Simulation summary

formula & space group & system & functional & remark & result & expt. \\
\hline
RaCr$_{2}$Bi$_{2}$ & I4/mmm, No. 139 & at 2 GPa & r2SCAN & - & magnetization M 0.00 μB per atom & - \\
Sc(0001)/single-layer SnSe contact & - & - & r2SCAN+rVV10 & the sheet didn't stay whole & unrelaxed W$_{sep}$ 4.264 J/m2; contact work function 3.734 eV; shift of the vacuum level caused by the 2D overlayer 0.873 eV & - \\
Ag2CdGeTe3S & Cm & - & r2SCAN+rVV10 & - & incompressibility 46 GPa & - \\
SrMgSi & Pnma, No. 62 & electrons & HSE06+SOC & - & thermoelectric power at 600 K and a carrier density of 1e+18 cm⁻³ -246 μV K⁻¹; thermoelectric power at 600 K and a carrier density of 1e+19 cm⁻³ -308 μV K⁻¹; thermoelectric power at 600 K and a carrier density of 1e+20 cm⁻³ -163 μV K⁻¹; thermoelectric power at 600 K and a carrier density of 1e+21 cm⁻³ -90 μV K⁻¹ & - \\
Hf3Pd2Zn4 & C2/m & - & r2SCAN & - & intraband plasma frequency 4.04 eV; rms electron group velocity at E$_{F}$ 4.54 ×10⁵ m/s; resistivity–mean free path product (ρλ) 14.8 ×10⁻¹⁶ Ω m²; smallest principal plasma frequency 3.28 eV; maximum plasma frequency 5.23 eV; figure of merit ρλ along the optimal transport axis 9.20 ×10⁻¹⁶ Ω m² & - \\
YCoAl$_{2}$ & Cmcm, No. 63 & - & PBEsol+DMFT at 600 K with a fixed double counting & - & DMFT magnetic-ion character of the band-edge states (lesser of the two edge values, 0 if there is no gap or a broad band defines it) 0.00 % & - \\
Na$_{2}$NiV$_{2}$O$_{4}$F$_{6}$·2H$_{2}$O & P2$_{1}$/c, No. 14 & - & r2SCAN+U & - & upper limit of the phonon spectrum 3631 cm⁻¹; mean vibrational frequency 602 cm⁻¹; first-moment Debye temperature 1155 K; largest phonon band gap 1837 cm⁻¹; vibrational zero-point energy 112.0 meV per atom; c$_{v}$ at 298 K 0.868 kJ/(kg K) & - \\
delafossite CoPdO$_{2}$ & R$\bar{3}$m, No. 166 & (0001) surface, top layer O, then Co & r2SCAN+U & - & work function 8.40 eV & work function = 7.8 eV (single crystal, (0001) face, scanning tunnelling microscopy) \\